DFT-r2SCAN run on CaZrN2 (R-3m), P2/m order with 50% unlike pairs finished: lattice constant a = 3.389 Å, lattice constant c = 16.28 Å, density = 4.982 g/cm³, mean distance to the nearest neighbour = 2.316 Å
DFT-r2SCAN run on Sr2Ca3Pd2 (C2/m) finished: formation energy = -0.43 eV per atom
r²SCAN+rVV10 with HSE06 band edges run on AlN (11-20) (P6_3mc)/Li2O (111) (Fm-3m) heterostructure finished: valence offset (film less substrate) = 0.845 eV, conduction offset (film less substrate) = -0.178 eV
DFT-r2SCAN run on ScRh2PtB (P4/mmm) finished: shear modulus = 90.4 GPa, Young's modulus = 238 GPa, Poisson ratio = 0.31, density = 10.8 g/cm³, hydrostatic bulk modulus = 214 GPa, universal anisotropy index = 0.64
r²SCAN shifted to the HSE06 gap run on Tl4HgU3O12 (Im-3m) finished: onset of direct absorption at 10 per μm = 3.87 eV, direct absorption at 589 nm = 0.00 per μm, efficiency of an ideal solar cell 0.5 μm thick by direct absorption = 1.5 %
r²SCAN+U run on Ba4FeTa10O30 (Imm2) finished: mean Bader basin volume (Ba) = 22.8 Å³, mean Bader basin volume (Fe) = 10.3 Å³, mean Bader basin volume (Ta) = 9.0 Å³, mean Bader basin volume (O) = 13.8 Å³
DFT-HSE06 run on Ga7Te10 (R32) finished: undoped conductivity over relaxation time (a, 900 K) = 0.00049 ×10¹⁸ per Ω m s, undoped conductivity over relaxation time (c, 900 K) = 0.00096 ×10¹⁸ per Ω m s
r²SCAN+U run on Cu2MgV2O8 (C2/m) finished: computed least direct gap = 2.13 eV
r²SCAN+U run on CsMo(AsO4)2 (P-1) finished: effective density of valence states at 300 K = 4.1e+20 per cm³, distance to the next valence band of its spin = 1.05 eV, distance to the valence top of the other spin = 1.13 eV
DFT-PBEsol run on chromatite (CaCrO4) finished: lowest optical phonon at the zone centre (negative if imaginary) = 63.53 cm⁻¹, mean lattice thermal conductivity at 300 K = 4.767 W/(m K), lattice thermal conductivity across the c axis at 300 K = 4.254 W/(m K), lattice thermal conductivity along the c axis at 300 K = 5.794 W/(m K), mean lattice thermal conductivity at 300 K with a single isotope of each element = 4.781 W/(m K)
DFT-r2SCAN run on Sr6Pd2N (P21/c) finished: states at the Fermi level = 0.48 per eV per atom
r²SCAN+rVV10 with HSE06 band edges run on As2SeS2 (P2_1/c), native S interstitial (S_i), in the growth that favours it most finished: formation energy with Fermi level at valence band top (charge +2) = 0.45 eV, formation energy with Fermi level at valence band top (charge +1) = 0.59 eV, formation energy with Fermi level at valence band top (charge 0) = 0.81 eV, formation energy with Fermi level at valence band top (charge -2) = 4.72 eV
r²SCAN+rVV10 run on β-In(IO3)3 finished: elastic constant (C15) = 12.8 GPa
DFT (LDA) run on NpB2C (R-3m) finished: density of states within about 0.4 eV of the Fermi level = 1.311 states/eV per atom, spin polarisation near the Fermi level = 66.60 %, largest spin moment on one atom = 2.758 μB; vs measured: ordered moment 1.05 μB (for Np, 4 K, 237Np Mössbauer spectroscopy)
DFT-r2SCAN run on KNa2RhF6 (P21/c) finished: volume = 14.4 Å³ per atom
HSE06 + SOC run on Cu2ZnGeTe4 (I-42m) finished: undoped conductivity over relaxation time (a, 300 K) = 0.022 ×10¹⁸ per Ω m s, undoped conductivity over relaxation time (a, 600 K) = 0.48 ×10¹⁸ per Ω m s, undoped conductivity over relaxation time (a, 900 K) = 1.7 ×10¹⁸ per Ω m s, undoped conductivity over relaxation time (c, 300 K) = 0.021 ×10¹⁸ per Ω m s, undoped conductivity over relaxation time (c, 600 K) = 0.44 ×10¹⁸ per Ω m s, undoped conductivity over relaxation time (c, 900 K) = 1.5 ×10¹⁸ per Ω m s